First-principles data

- K$_2$Mg$_3$Cl$_8$ (space group No. 12): r2SCAN+rVV10 (remark: without LO-TO splitting) maximum zone-center phonon frequency (no LO-TO splitting) 337 cm⁻¹
- Ce$_3$AlVS$_7$ (space group No. 173), T = 600 K: DFT-r2SCAN phonon thermal conductivity (κ$_{ph}$) 1.1 W/(m K), κ$_{lat}$ without phonon-isotope scattering 1.1 W/(m K), lattice thermal conductivity including grain-boundary scattering (100 nm grains) 0.91 W/(m K), lattice thermal diffusivity (D$_{lat}$) 0.59 mm²/s, C$_V$ 1.80 MJ/(m³ K), heat-capacity-weighted anharmonic linewidth-to-frequency ratio in percent 3.6
- FeGaF6 (space group R-3): DFT-HSE06 theoretical energy band gap 5.24 eV
- HfTi$_2$Au$_6$ (space group No. 12): DFT-r2SCAN hafnium 5d density of states at the Fermi energy per eV per hafnium atom 0.96, titanium 3d density of states at the Fermi energy per eV per titanium atom 1.47, gold 5d density of states at the Fermi energy per eV per gold atom 0.087
- TiCoIr6 (space group P4/mmm): r2SCAN + spin-orbit coupling m$_{orb}$(Co) for M ∥ c 0.104 Bohr magnetons, Co orbital moment for magnetization along the a axis 0.075 Bohr magnetons
- WNi$_3$ (space group No. 12): DFT-r2SCAN V/N 11.6 Å3/atom
- manganese ditelluride (MnTe$_2$) (space group No. 164): r2SCAN+rVV10 V/N 26.4 Å3/atom [observed: MnTe2 (Pa-3): volume 27.89 Å³/atom (diffraction)]
- BaIrO$_4$ (space group No. 2): DFT-r2SCAN net magnetic moment μ 0.00 μ_B/atom
- BaMgNiH$_4$ (space group No. 198): DFT-r2SCAN ΔH$_f$ -0.50 eV/atom
- Zr$_2$NiAl$_3$ (space group No. 166): DFT-r2SCAN ΔH$_f$ -0.63 eV/atom
- BaYS$_2$ (space group No. 166): DFT-r2SCAN calculated density 4.65 g/cm3, decomposition energy (negative if stable) 15 meV per atom, cohesive energy 5.35 eV/atom, density of states at the Fermi level 0.37 per eV per atom
- Y6MoO12 (space group R-3), interstitial H: DD-RSH-CAM (remark: further charges may be stable) zero-phonon line energy E$_{ZPL}$ for capture of a hole by the defect with charge 0 3.46 eV, relaxation energy for hole capture in charge state 0 1.16 eV, ⟨ħω⟩ (h⁺ capture, initial q = 0) 76 meV, lower-bound estimate of the Huang–Rhys parameter S for hole trapping in charge state 0 15.3, classical NMP hole-capture barrier (initial charge state 0) 1.13 eV, PL peak position for radiative hole capture by the 0 charge state 2.30 eV
- Ru(11$\bar{2}$0)/ML phosphorene: r2SCAN+rVV10 (remark: the sheet didn't stay whole) energy per unit area to separate the interface into unrelaxed slabs 6.338 J/m^2, interlayer spacing at the contact 1.49 Å, work function Φ of the contact 4.426 eV
- Ag$_3$Ga$_2$Sn$_2$ (space group No. 2): DFT-r2SCAN spectral extent of optical hyperbolicity 0.00 eV, average interband dielectric loss factor ε″ over the 800–2500 nm band 57
- terbium metaborate (TbB$_3$O$_6$) (space group No. 60): r2SCAN shifted to the HSE06 gap index of refraction along a at a wavelength of 589 nm 1.74, b-axis refractive index at 589 nm 1.71, refractive index n$_c$ at 589 nm 1.74
- cubic CdSe(110) covered by TiO$_2$(101) (I4$_1$/amd): r2SCAN+rVV10 work per unit area to separate the interface into two free surfaces 0.33 J/m^2, shortest nearest-neighbour distance across the interface 2.40 Å, interface dipole potential -0.01 eV
- Nb$_4$C$_2$SbS (space group No. 187): DFT-r2SCAN real part of the relative permittivity at 633 nm -8.2, Im(ε) at 633 nm 20
- melt-quenched amorphous SrTiO$_3$, point defect C$_{i}$, mean across sites: DFT-HSE06 (remark: this method failed its lab check; a learned potential made the glass) donor level (+/0) above E$_v$ 3.47 eV, donor ionization energy (+/0) 1.33 eV, acceptor ionization energy (0/-) 3.77 eV, acceptor level (0/-) below E$_c$ 1.03 eV, double acceptor level (-/2-) above E$_v$ 3.85 eV, double acceptor level (-/2-) below E$_c$ 0.96 eV
- CrAu$_2$ (space group No. 12): DFT-r2SCAN V/N 16.7 Å3/atom
- Na$_4$LiSbO$_5$ (space group No. 8): DFT-PBEsol formation energy referenced to the C2/m phases of Li$_5$SbO$_5$ and Na$_5$SbO$_5$ 33.67 meV per atom
- K$_3$ZnF$_6$ (space group No. 2), +3% (001) biaxial strain: DFT-PBEsol lowest optical phonon frequency at Γ (imaginary shown as negative) 30.82 cm⁻¹
- Ca$_2$ZnAsSb (space group No. 36): PET-OMAD-S (machine-learned potential) ΔH$_f$ -0.91 eV/atom
- Cs2Ag2USe4 (space group C2/m): r2SCAN+rVV10 m$_h$* (∥ b) 0.76 m0, hole effective mass m$_h$* at 25° to the [101] axis 48 m0
- Co$_2$NiPdN (space group No. 123): r2SCAN + spin-orbit coupling m$_{orb}$(Ni) for M ∥ c 0.048 Bohr magnetons, m$_{orb}$(N) for M ∥ c 0.004 Bohr magnetons, Co orbital moment for magnetization along the a axis 0.065 Bohr magnetons, Ni orbital moment for magnetization along the a axis 0.026 Bohr magnetons
- Cs$_4$V$_2$O$_3$(SO$_4$)$_4$ (space group No. 2): DFT-r2SCAN energy above the ground-state hull 0.0 meV per atom, cohesive energy 4.69 eV/atom, calculated density 3.44 g/cm3
- Y4AsPTe2 (space group P2/m): r2SCAN+rVV10 V/N 26.2 Å3/atom
- NaGd(SO$_4$)$_2$ (space group No. 11): DFT-r2SCAN G-modulus 24.1 GPa, E 61.2 GPa, Poisson's coefficient ν 0.27, calculated density 3.99 g/cm3, modulus of hydrostatic compression 40.3 GPa, universal anisotropy factor A$_U$ 3.2
- Ba$_{17}$Sr$_{12}$ (space group No. 160): DFT-r2SCAN elastic stiffness constant C$_{11}$ 15.7 GPa, elastic stiffness constant C$_{12}$ 6.1 GPa, elastic stiffness constant C$_{13}$ 7.1 GPa, elastic stiffness constant C$_{33}$ 13.0 GPa, elastic stiffness constant C$_{44}$ 4.6 GPa, elastic stiffness constant C$_{14}$ -1.5 GPa
- WO3 (space group P21/c), Sn on W's site: r2SCAN with HSE06 band edges double donor level (2+/+) above E$_v$ 1.02 eV, double donor level (2+/+) below E$_c$ 2.06 eV, double acceptor level (-/2-) above E$_v$ 1.15 eV, double acceptor level (-/2-) below E$_c$ 1.94 eV
- Y5PtAu4 (space group P4/mmm): DFT-r2SCAN σ$_{abs}$/V for a small spherical nanoparticle in water at λ = 400–700 nm 31 μm²/μm³, σ$_{abs}$/V for a small spherical nanoparticle in water at λ = 700–1350 nm 6.0 μm²/μm³
- BiRu$_2$O$_6$ (space group No. 162): PBEsol+DMFT at 600 K magnetic-ion character at the poorer band edge in DMFT, set to 0 if gapless or if a wide band determines the gap 0.00 %
- Pd$_6$Ag$_2$BP (space group No. 148): DFT-r2SCAN real part of the relative permittivity at 633 nm 0.81, Im(ε) at 633 nm 21